orthorhombic CsMoAsO6 (space group Pnma)
functional: an independent-particle absorption spectrum (r2SCAN, shifted to HSE06's gap)
birefringence at 589 nm: 0.118
refractive index at 589 nm: 2.30
computed height of the onset of absorption above the band gap: 0.02 eV

trigonal Ag2PdBr6 (space group P-31m)
functional: r2SCAN+rVV10
density: 5.28 g/cm³
energy above competing phases: 24 meV/atom
cohesive energy: 2.53 eV/atom

CdI2-type IrTe2
functional: r2SCAN+rVV10, from the Fermi surface
mean plasma frequency: 5.02 eV
experiment: plasma energy = 4.84 eV (roughly, in the basal plane, at 300 K, by optical reflectance, on a single crystal)

Ca3Pt2Zn2P4 (space group P-3m1)
functional: r2SCAN meta-GGA
computed band gap: 0.00 eV

monoclinic Eu2ZnH4Cl2 (space group C2)
functional: r2SCAN meta-GGA
density: 5.08 g/cm³
energy above competing phases: 41 meV/atom
cohesive energy: 3.12 eV/atom

cubic Cs2GeH6 (space group Fm-3m)
functional: DFT (PBEsol)
bulk modulus: 18 GPa

LiMnO4 (space group Cmcm)
functional: r2SCAN meta-GGA
density: 2.93 g/cm³
energy above competing phases: 146 meV/atom
cohesive energy: 4.20 eV/atom

hexagonal MoCoB4 (space group P-6m2)
functional: r2SCAN meta-GGA
density: 6.35 g/cm³
energy above competing phases: 140 meV/atom
cohesive energy: 6.01 eV/atom
states at Fermi level: 0.34 per eV per atom

hexagonal LaPdGe (space group P63/mmc)
functional: DFT (PBE)
density: 7.54 g/cm³
energy above competing phases: 38 meV/atom
cohesive energy: 4.81 eV/atom
states at Fermi level: 1.19 per eV per atom

trigonal RhRu (space group P3m1), in the unit cell of RhCu
functional: DFT-LDA
density of states within about 0.2 eV of the Fermi level: 0.899 states/eV per atom
mean Fermi velocity: 5.335 10⁵ m/s

rhombohedral Rb2Zn3Ga3As6 (space group R32)
functional: r2SCAN+rVV10
density: 4.99 g/cm³
energy above competing phases: 27 meV/atom
cohesive energy: 2.88 eV/atom
states at Fermi level: 0.26 per eV per atom

trigonal Zn2STe (space group P3m1)
functional: PET-OMat-S (machine-learned potential)
lowest optical phonon at the zone centre (negative if imaginary): 41.95 cm⁻¹

Mn2NiHg2 (space group I4/mmm)
functional: r2SCAN meta-GGA
density: 11.21 g/cm³
cohesive energy: 2.44 eV/atom
states at Fermi level: 0.449 per eV per atom

monoclinic Ga2AlTe3 (space group Cm)
functional: r2SCAN+rVV10
density: 4.94 g/cm³
cohesive energy: 3.32 eV/atom

hexagonal NbVC2 (space group P-6m2)
functional: DFT (PBEsol)
computed band gap: 0.00 eV

BaIn2Pb2 (space group C2/m)
functional: r2SCAN, for the best-conducting or the mean polarisation
energy of the lowest plasmon for the best-conducting or the mean polarisation: 10.28 eV

BaSrEr2Se3S2 (space group Cmc21)
functional: DFT (PBE)
volume: 28.6 Å³/atom

hexagonal Ti3V2Si3 (space group P63/mcm)
functional: DFT (PBE)
magnetic moment: 0.00 μB/atom

orthorhombic PbGaO(PO4) (space group P212121)
functional: r2SCAN meta-GGA
density: 6.05 g/cm³
cohesive energy: 4.99 eV/atom

monoclinic MgSO4·H2O (space group C2/c)
functional: HSE06+D3
computed band gap: 7.84 eV

hexagonal NaHgBS3 (space group P-6c2)
functional: r2SCAN+rVV10
lowest optical vibration: 34 cm⁻¹
highest vibration at Γ, with the longitudinal shift: 882 cm⁻¹
total width of the hyperbolic ranges: 93 cm⁻¹

cubic LiBaF3 (space group Pm-3m), at a pressure of 6 GPa
functional: GW (G₀W₀@PBE)
computed band gap: 9.97 eV
experiment: LiBaF3 (Pm-3m) at ambient pressure: optical gap = 10.08 eV (single crystal, VUV absorption edge)

cubic TiNiSn (space group F-43m), in the unit cell of HfNiSn
functional: DFT (PBE)
computed band gap: 0.41 eV

rhombohedral BeGeAs2 (space group R3m)
functional: PET-MAD-S 1.6 (machine-learned potential)
formation energy: -0.19 eV/atom

dolomite (CaMgC2O6), (0001) in-plane biaxial strain of -2%
functional: DFT (PBE)
computed band gap: 5.05 eV

Cs2SnGeBr6 (space group P21/m), compare: mixture
functional: PBEsol against the same mixture
energy in PBEsol above the mixture of its competing phases: -17 meV per atom

InAlP2 (space group P-4m2), on the lattice of GaAlP2
functional: DFT (PBEsol)
mean distance to the nearest neighbour: 2.343 Å
mean distance from the In site to its 4 nearest neighbours: 2.431 Å

monoclinic Li6B3Sb (space group C2/m)
functional: r2SCAN, from the Fermi surface
mean plasma frequency: 4.16 eV

NaTlO2 (space group R-3m)
functional: MACE-MPA-0+D3(BJ) (machine-learned potential)
formation energy: -1.31 eV/atom

hexagonal Ti (space group P6/mmm), at a pressure of 12 GPa
functional: PET-OMat-S (machine-learned potential)
lowest optical phonon at the zone centre (negative if imaginary): 125.1 cm⁻¹

orthorhombic NaYZr2O6 (space group Amm2), input geometry with Cm symmetry
functional: MACE-MPA-0 (machine-learned potential)
energy relative to the Amm2 structure: 0.00 meV/atom

InGa3Se4 (space group Pm)
functional: r2SCAN+rVV10
holes' least distance to the next band, among the states near their edge: 1.08 eV